Computed values

Task: estimate the DD-r2SCANH with spin-orbit coupling result for Tl2ZnBr4 (P21/m).
Answer: calculated band-gap energy 4.67 eV

Task: estimate the HSE result for CsSn2BS6 (P1, no. 1).
Answer: calculated band-gap energy 3.04 eV

Task: estimate the GGA-PBEsol result for diamond-cubic Ge (Fd-3m, no. 227) (+0.75% biaxial strain in the (001) plane).
Answer: calculated band-gap energy 0.00 eV

Task: estimate the GGA-PBE result for B2 AuY (Pm-3m, no. 221).
Answer: calculated band-gap energy 0.00 eV

Q: What does r²SCAN give for Zr4TcB2As (I4/mcm, no. 140)?
A: The calculated band-gap energy is 0.00 eV.

Q: What does HSE give for BaSr2GaS4Cl (I4/mcm, no. 140)?
A: The calculated band-gap energy is 4.08 eV.

Q: What does r2SCAN+rVV10 give for beta-BaCu2S2?
A: The calculated band-gap energy is 0.72 eV.
When BaCu2S2 (α, Pnma) is measured, the band gap is 2.3 eV.

Task: estimate the r²SCAN result for B3 AlAs (at 2 GPa).
Answer: calculated band-gap energy 1.77 eV
In experiments on AlAs (zinc blende, F-43m) at ambient pressure, the band gap is 2.2 eV (300 K).

Task: estimate the GW (G₀W₀@PBE) result for GaBNP (P3m1, no. 156) (+3.6% biaxial strain in the (0001) plane).
Answer: calculated band-gap energy 1.27 eV

Q: What does HSE give for zincblende BeTe (at 4 GPa)?
A: The calculated band-gap energy is 2.45 eV.
Measurements on BeTe (F-43m) at ambient pressure find a band gap of 2.8 eV.

Q: What does HSEsol give for a sheet of Pt3GeSe4?
A: The calculated band-gap energy is 0.92 eV.

Task: estimate the GFN1-xTB (tight binding) result for ordered Ge0.75Si0.25 (P-4m2, no. 115) (-3% biaxial strain in the (001) plane).
Answer: calculated band-gap energy 0.00 eV

Task: estimate the HSE result for MgF2 (P-31m).
Answer: calculated band-gap energy 9.47 eV
Measurements on MgF2 (P42/mnm) find a band gap of 12.4 eV (reflectance).

Q: What does GGA-PBEsol give for Al2O3 (Pna2_1, no. 33) (-2% biaxial strain in the (001) plane)?
A: The calculated band-gap energy is 5.15 eV.
As measured, unstrained Al2O3 (phase not stated) has a band gap of 8.85 eV (perpendicular orientation).

Task: estimate the r2SCAN+rVV10 result for Ca4Pd3H9 (Immm, no. 71).
Answer: calculated band-gap energy 0.00 eV

Q: What does r²SCAN give for La2MgSb4 (P-4m2)?
A: The calculated band-gap energy is 0.00 eV.